Computed values

| compound | space group | case | functional | result | experiment |
|---|---|---|---|---|---|
| SnTaV3O12 | R3c | - | DFT (r2SCAN) | electron density of states mass 5.7 m_e; effective density of conduction states at 300 K 3.4e+20 per cm³; distance to the next conduction band 0.00 eV; hole mass 4.5 m_e; hole density of states mass 4.9 m_e; effective density of valence states at 300 K 2.7e+20 per cm³ | - |
| CrPO₅ | P4/n, tetragonal | two-dimensional crystal, layer count 1 | optPBE-vdW | cleavage energy 0.42 J/m2 | - |
| IrSF | P6₁, hexagonal | - | r2SCAN+rVV10 | net moment 0.00 μB/atom | - |
| t-PtBi₂ | - | - | r2SCAN+rVV10 | shear modulus 20 GPa; Young's modulus 54 GPa | - |
| Bi₄In₉Ga₃S₂₄ | Pm, monoclinic | - | r2SCAN+rVV10 | nearest neighbours (Ga–S) 2.24 Å; nearest neighbours (In–S) 2.41 Å; nearest neighbours (Bi–S) 2.65 Å | - |
| WSb₂O₆ | P2₁, monoclinic | - | hybrid DFT (HSE06) | computed least direct gap 2.73 eV; computed band gap with spin-orbit coupling 2.64 eV; computed least direct gap with spin-orbit coupling 2.71 eV | WSb2O6 (P-1): band gap = 2.42 eV (nanostructure, UV-vis absorption edge of a suspension), band gap = 2.38 eV (nanostructure, UV-vis absorption edge of a suspension) |
| Nd₂CoPtO₆ | P2₁/c, monoclinic | T = 300 K | r2SCAN+U | median free path (heat carriers) 42 nm; median speed (heat carriers) 2.6 km/s; median lifetime (heat carriers) 16 ps | - |
| (100) SrAu₂Al surface | Pnma, orthorhombic | Au termination above SrAu | DFT (r2SCAN) | outer atoms move out from slab middle (Au) -0.08 Å | - |